Computed values

cubic Laves phase ScCo$_2$
functional: BEEF-vdW, with its ensemble's spread
formation energy from the elements: -0.34 eV per atom
experimental value: formation enthalpy -0.3368 eV/atom (powder, direct synthesis calorimetry)

tetragonal Ag$_7$Ni$_2$ (space group I4/mmm, tetragonal)
functional: DFT (PBEsol)
volume per atom: 15.2 Å3/atom

Nb14MoIn (space group P4/mmm)
functional: r2SCAN meta-GGA
mean ε2 over 800–2500 nm (interband only, no Drude term): 60

monoclinic SrAg$_2$SiSe$_2$S$_2$ (space group C2, monoclinic)
functional: r2SCAN meta-GGA
Ag 4d PDOS per atom integrated over occupied states: 9.8
DOS-weighted average of E − E$_{VBM}$ over occupied Ag 4d states: -4.40 eV
Si 3p PDOS per atom integrated over occupied states: 2.2
Se 4p PDOS per atom integrated over occupied states: 4.8
DOS-weighted average of E − E$_{VBM}$ over occupied Se 4p states: -3.70 eV
S 3p PDOS per atom integrated over occupied states: 4.9

monoclinic ZrAgGa (space group C2/m, monoclinic)
functional: SevenNet-0 (machine-learned potential)
modulus of rigidity (Hill average): 25.79 GPa
Hill Young's modulus E$_H$: 71.71 GPa
VRH Poisson's ratio: 0.390
polycrystalline longitudinal sound velocity: 4.267 km s⁻¹
polycrystalline shear wave velocity: 1.810 km s⁻¹
θ$_D$ from the mean sound velocity: 228.7 K

triclinic C$_9$H$_{11}$ClFNPd (space group P-1, triclinic)
functional: r2SCAN+rVV10
energy separation ΔE to the next valence band: 0.01 eV

tetragonal PbCePa$_2$O$_8$ (space group I-4m2, tetragonal)
functional: r2SCAN meta-GGA
ab-plane hole mass: 0.81 m_e
hole effective mass along c: 6.9 m_e

orthorhombic Ca$_2$InAlS$_5$ (space group Cmc2$_1$, orthorhombic)
functional: r2SCAN meta-GGA
remark: signs depend on the cell's orientation
bare electronic contribution to r$_{23}$: -0.16 pm/V
bare electronic contribution to r$_{13}$: 0.47 pm/V
bare electronic contribution to r$_{33}$: 0.43 pm/V
bare electronic contribution to r$_{51}$: 0.49 pm/V
bare electronic contribution to r$_{42}$: -0.17 pm/V

tetragonal W$_5$NiIr$_4$ (space group P4/mmm, tetragonal)
functional: r2SCAN meta-GGA
real relative permittivity (n² − k²) at 633 nm: 2.4
imaginary part of the dielectric function at 633 nm: 30

orthorhombic Ta$_6$V$_3$Ni$_3$C$_2$ (space group Imm2, orthorhombic)
functional: r2SCAN meta-GGA
N(E$_F$) including spin-orbit coupling: 0.72 per eV per atom
binding energy per atom relative to free atoms (SOC included): 6.72 eV per atom

monoclinic La$_3$Ru$_2$Al$_3$ (space group C2/m, monoclinic)
functional: r2SCAN meta-GGA
interband contribution to ε$_2$ at 3 eV: 13
interband contribution to ε$_2$ at 5 eV: 7.4

monoclinic SrAgScTe$_3$ (space group P2$_1$/m, monoclinic)
functional: r2SCAN + spin-orbit coupling
remark: The undoped crystal's own electrons and holes change the coefficient by 10 μV/K or more up to 10¹⁸ per cm³ at 600 K and up to 10¹⁹ at 900 K, and the second set's often at heavier doping and lower temperature too. Those values hang on the gap, and on giving electrons and holes the same relaxation time. r2SCAN usually makes a gap too narrow. HSE06 gives these bands a gap of 0.81 eV
thermopower S (undoped, best-conducting direction, 300 K): 170 μV K⁻¹
thermoelectric power of the undoped crystal along its second-best conducting axis at 300 K: -160 μV K⁻¹
thermoelectric power of the undoped crystal along its second-best conducting axis at 600 K: -110 μV K⁻¹
thermoelectric power of the undoped crystal along its second-best conducting axis at 900 K: -79 μV K⁻¹

hexagonal Ba$_2$Mg$_2$GeSi (space group P-6m2, hexagonal)
functional: r2SCAN meta-GGA
Ge quadrupolar coupling magnitude: 2.93 MHz
highest NQR transition frequency for Ge: 0.488 MHz
V$_{zz}$(Si): 0.147 ×10²¹ V/m²
EFG asymmetry parameter η at the Si site: 0.00

triclinic Au$_8$SnSb$_6$ (space group P-1, triclinic)
functional: r2SCAN meta-GGA
bare plasma frequency ω$_{pl}$: 3.35 eV
v$_F$,rms: 5.83 ×10⁵ m/s
ρλ: 27.2 ×10⁻¹⁶ Ω m²
ω$_p$,min: 2.97 eV
ħω_p (max): 3.95 eV
ρλ product along the best axis: 20.6 ×10⁻¹⁶ Ω m²

orthorhombic SrMnHf$_2$N$_4$ (space group Cmcm, orthorhombic)
functional: r2SCAN meta-GGA
formation energy from the elements: -1.47 eV per atom

orthorhombic CsErCdTe$_3$ (space group Cmcm, orthorhombic), antisite Er on the Cd sublattice, in the growth environment that most promotes this defect
functional: r2SCAN+rVV10 with HSE06 band edges
remark: further charges may be stable
formation energy for E$_F$ in the middle of the band gap: 1.15 eV

Tl2AuF8 (space group C2/m)
functional: r2SCAN shifted to the HSE06 gap
calculated optical absorption onset relative to E$_g$: 0.50 eV
direct optical absorption onset E$_{onset}$ at 10 μm⁻¹: 2.53 eV
direct optical absorption coefficient α at λ = 589 nm: 1.1 per μm
η$_{max}$ of an ideal 0.5 μm thick solar cell (direct transitions only): 19.8 %

Pd3Se4 (space group Fd-3m)
functional: r2SCAN+rVV10
remark: with most of the surface rearranged
elongation ratio of the Wulff shape: 1
flatness of the Wulff construction: 1
surface area fraction of the dominant form on the equilibrium crystal shape: 71 %
area-weighted mean surface energy from the Wulff construction: 0.698 J/m2
nanoparticle formation energy (size 5 nm): -0.203 eV per atom
degree of sphericity of the equilibrium crystal habit: 0.93

orthorhombic BiCu$_2$O$_4$ (space group Fddd, orthorhombic)
functional: r2SCAN+U
N(E$_F$) including spin-orbit coupling: 0.27 per eV per atom

orthorhombic Cd$_4$Te$_3$S (space group Pmm2, orthorhombic), S vacancy
functional: HSE06 hybrid DFT
(2+/0) transition level above the valence band: 0.85 eV
(2+/0) transition level below the conduction band: 0.50 eV

Tl2Pb2Se3 (space group C2/m)
functional: HSE06 hybrid DFT
separation of the closest pair of atoms: 2.786 Å

monoclinic Mg$_3$SeTe$_2$ (010) surface (space group Cc, monoclinic), 20.0 Å thick layer
functional: WC
surface electron affinity (EA): 3.23 eV

CaSn4Te5 (space group I4/mmm)
functional: r2SCAN+rVV10
Sn 5s PDOS per atom integrated over occupied states: 1.9
DOS-weighted average of E − E$_{VBM}$ over occupied Sn 5s states: -6.52 eV
Sn 5p PDOS per atom integrated over occupied states: 1.9
Te 5s PDOS per atom integrated over occupied states: 1.8
DOS-weighted average of E − E$_{VBM}$ over occupied Te 5s states: -11.64 eV
Te 5p PDOS per atom integrated over occupied states: 4.5

AgMg(SO4)2 (space group P21/c)
functional: HSE06 hybrid DFT
calculated smallest direct gap: 2.25 eV

tetragonal MnPdAuZn (space group I-4m2, tetragonal)
functional: r2SCAN meta-GGA
V$_{zz}$(Zn): -1.28 ×10²¹ V/m²
EFG asymmetry parameter η at the Zn site: 0.00
Zn quadrupolar coupling magnitude: 3.79 MHz
highest NQR transition frequency for Zn: 1.14 MHz

Ba4Zn3Si (space group Pmm2)
functional: r2SCAN meta-GGA
slope of ln(magnetic moment) vs. ln(volume): 3.52
K: 23.7 GPa

tetragonal Rb$_2$WI$_2$Cl$_4$ (space group I4/mmm, tetragonal)
functional: r2SCAN+U+rVV10
formation energy from the elements: -1.40 eV per atom

HfPtZn2 (space group F-43m)
functional: r2SCAN meta-GGA
unscreened Drude plasma energy: 3.58 eV
lowest-energy plasmon: 14.09 eV
−Re(ε)/Im(ε) at a wavelength of 633 nm: 0.32
solar absorptance α$_s$ (opaque): 47 %
luminous transmittance of a 10 nm thick film: 33 %
mean ε2 over 800–2500 nm (interband only, no Drude term): 24

tetragonal Ni$_2$CoSb (space group P4/mmm, tetragonal)
functional: r2SCAN meta-GGA
remark: metallic, and in good metals electrons carry most of the heat
ratio of bulk to shear moduli (K/G): 2.07
longitudinal acoustic velocity: 5.50 km s⁻¹
shear wave velocity: 2.98 km s⁻¹
average acoustic velocity: 3.33 km s⁻¹
Debye temperature T$_D$: 425 K
minimum lattice thermal conductivity κ$_{min}$: 1.2 W/m-K

triclinic Pt$_7$Cu$_4$ (space group P1, triclinic)
functional: r2SCAN meta-GGA
bare plasma frequency ω$_{pl}$: 2.60 eV
v$_F$,rms: 1.87 ×10⁵ m/s
ρλ: 16.4 ×10⁻¹⁶ Ω m²
ω$_p$,min: 2.29 eV
ħω_p (max): 2.85 eV
ρλ product along the best axis: 14.5 ×10⁻¹⁶ Ω m²

orthorhombic Sr$_2$Ni$_3$Ag$_4$ (space group Fmmm, orthorhombic)
functional: HSE06 hybrid DFT
calculated bandgap: 0.00 eV

tetragonal AgCd$_2$InSe$_4$ (space group I-42m, tetragonal), substitutional Y on the Cd site
functional: HSE06 hybrid DFT
(+/0) donor level above the valence band: 1.18 eV
(+/0) donor level below the conduction band: 0.01 eV